Simulation summary

We ran r2SCAN+rVV10 on hexagonal LaI2F (space group No. 194) and found that its ratio of bulk modulus to shear modulus is 1.91, its longitudinal acoustic velocity is 2.87 km s⁻¹, its transverse wave speed c_T is 1.59 km s⁻¹, its v_m is 1.78 km s⁻¹, its θ_D is 168 K and its minimum lattice contribution to the thermal conductivity is 0.34 W/(m·K). When monoclinic Y2Mo4O15 (space group No. 14) (structure relaxed at the r²SCAN level) is calculated with GLLB-SC, the computed band gap is 5.5 eV. Measurements on Y2Mo4O15 (P21/c) find an optical gap of 3.5 eV (roughly, from a Tauc plot for an indirect gap, at an unstated temperature, by diffuse reflectance, on a powder). We ran HSE06 on Na3TbEr2Te6 (space group C2/m) (remark: 4f levels left out) and found that its computed band gap is 1.8 eV. When monoclinic Nb3P4 (space group No. 5) is calculated with r2SCAN+rVV10, the net spin moment is 0.0 μB/atom. We ran r²SCAN on a Ga atom occupying an In lattice site in tetragonal Sc3AuIn2 (space group No. 123) (1 out of 8) and found that its ΔE_sub is -0.1 eV. We ran r²SCAN on tetragonal TiVMoZn (space group No. 99) and found that its net spin moment is 0.0 μB/atom. When MgSeO3·3H2O (space group P213) is calculated with r²SCAN, the formation enthalpy is -1.3 eV per atom. We ran HSE06 on hexagonal close-packed Ar and found that its computed smallest direct gap is 10.40 eV and its computed E_g^SOC is 10.34 eV. Experimentally, Ar (fcc, Fm-3m) has a band gap of 14.15 eV. Experimentally, Ar (solid) has a band gap of 14.2 eV (between occupied and unoccupied single-particle bands).